DFT results

DFT-r2SCAN predicts that tetragonal Pt7FeCa2P3 [I-4m2, tetragonal] has a net magnetization of 0.00 μ_B/atom.

DFT-PBE gives ScMnRh2 [Fm-3m] a net magnetization of 1.08 μ_B/atom.

PET-OMAD-S (machine-learned potential) gives hcp Zn [P63/mmc, hexagonal] (remark: without LO-TO splitting) a highest-frequency Γ mode without LO–TO splitting of 162 cm⁻¹. Measurements on it find a highest zone-centre phonon of 4.57 THz (hcp, 80 K, Γ3+ mode).

DFT-PBEsol predicts that hexagonal BaS [P63/mmc, hexagonal] has a min. optical phonon freq. at Γ (imag. as negative) of 50.70 cm⁻¹.

PET-OMAD-S (machine-learned potential) predicts that AuCu3-type In3Sc [Pm-3m, cubic] has an incompressibility of 63 GPa.

DFT-PBEsol gives epsilon-HfH2 [I4/mmm, tetragonal] (+1.6% equibiaxial strain in (001), other strain components zero) an average nearest-neighbor distance of 2.054 Å, a min. H–1NN distance of 2.054 Å and a maximum first-shell H–neighbour separation r_max of 2.116 Å.

DFT-PBEsol gives tetragonal NbVHfN3 [I4mm, tetragonal] a heat of formation of -1.37 eV per atom.

DFT-r2SCAN predicts that orthorhombic Cs3PO4 [Pnma, orthorhombic] has a calculated minimum direct band gap of 4.26 eV.

r2SCAN+rVV10 predicts that cubic In2RbCsI6 [Fm-3m, cubic] has a volume per atom of 43.8 Å3/atom.

DFT-r2SCAN predicts that hexagonal InHgTi4C2 [P-6m2, hexagonal] has a volume per atom of 15.0 Å3/atom.

r2SCAN+rVV10 predicts that orthorhombic RbSb2O3Br [Fmm2, orthorhombic] has a formation energy with respect to competing phases of 28 meV/atom.

r2SCANh predicts that rhombohedral TaInPb2O6 [R3, rhombohedral] has a volume per atom of 13.8 Å3/atom.

DFT-r2SCAN predicts that triclinic WNiHg2O6 [P1, triclinic] has a net magnetization of 0.00 μ_B/atom.

PBEsol with the coupling to phonons predicts that AuCu3-type Sn3Th has an electronic heat capacity coefficient γel of 11.39 mJ/(mol K²).

DFT-PBE predicts that tetragonal In3P2As [I-4m2, tetragonal] (remark: doubtful: it includes the strain energy of another functional's geometry) has a heat of formation of -0.24 eV per atom.

DFT-PBE predicts that cubic PtBa(100) surface [Fm-3m, cubic] has an E_vac − E_VBM of 4.11 eV.

DFT-PBEsol gives tetragonal GaAgRuTi [I-4m2, tetragonal] (fixed TiRuAgAl cell) a C13 of 128.5 GPa, a C33 of 227.0 GPa, a C44 of 55.95 GPa, a direction-averaged Drude plasma frequency of 4.446 eV, a ħω_p,ab of 4.605 eV and a Drude plasma energy ħω_p along the c axis of 4.108 eV.

PBE+D3(BJ) gives a freestanding sheet of monoclinic Mo2S3Se [Cm, monoclinic] (2 monolayers) an energy of cleavage of 0.57 J m⁻².

r2SCAN+rVV10 predicts that rhombohedral OsKI6 [R-3, rhombohedral] has a volume per atom of 36.7 Å3/atom.

DFT-PBE gives cubic Na2Te [Fm-3m, cubic] a volume per atom of 32.7 Å3/atom. In the lab, it shows a volume of 32.60 Å³/atom (diffraction).

DFT-PBEsol predicts that orthorhombic SnLaLi [Pnma, orthorhombic] has a density ρ of 5.72 g/cm³ and a density of states at the Fermi energy of 0.29 per eV per atom.

r2SCAN+U+rVV10 gives TiCl3 [P-1] a maximum spin polarization of the current over all directions of 0.0 %, a largest altermagnetic splitting between spin-up and spin-down bands of 0.00 eV and an avg. altermagnetic splitting ΔE_avg of 0.000 eV.

DFT-PBEsol gives rock-salt CaS [Fm-3m, cubic] (+1.6% equibiaxial strain in (111), other strain components zero) a calculated energy gap of 2.18 eV. In the lab, unstrained CaS (Fm-3m) shows a band gap of 4.4 eV (indirect).

BLYP gives BN [F-43m] (-1% biaxial strain in the (001) plane) a volume per atom of 6.0 Å3/atom. Measurements on unstrained BN (F-43m) find a volume of 5.91 Å³/atom (diffraction).

DFT-PBE gives orthorhombic MoCsO2F3 [Imma, orthorhombic] a density ρ of 3.81 g/cm³, a formation energy with respect to competing phases of -86 meV/atom and a cohesive energy of 4.92 eV per atom. Measurements on MoCsO2F3 (phase not stated) find a density of 4.19 g/cm³ (powder, direct density measurement).

r2SCAN+rVV10 predicts that LiBaIn2I5 [Cmc21] has a volume per atom of 38.0 Å3/atom.

DFT-HSE06 predicts that rhombohedral TiMg2SiO6 [R-3, rhombohedral] has a low-frequency dielectric constant of 13.6.

r2SCAN+U predicts that Mn5O8 [Imm2] has a heat of formation of -1.91 eV per atom.

HSEsol gives delafossite TaAgN2 a net magnetization of 0.00 μ_B/atom.

r2SCAN+rVV10 gives rhombohedral CaBr2 [R-3m, rhombohedral] a heat of formation of -2.30 eV per atom. In experiments on CaBr2 (Pnnm), the formation enthalpy is -682.8 kJ/mol.

DFT-HSE06 predicts that alpha-ZrNCl [Pmmn, orthorhombic] has a calculated minimum direct band gap of 2.91 eV. Experiment gives ZrNCl (R-3m) a smallest direct gap of 3.4 eV (at an unstated temperature, by optical absorption).

HSEsol predicts that orthorhombic PbBr2 [Pbcn, orthorhombic] has a calculated energy gap of 3.22 eV. In experiments on PbBr2 (Pnma), the band gap is 4.1 eV (8 K, two-photon excitation spectroscopy).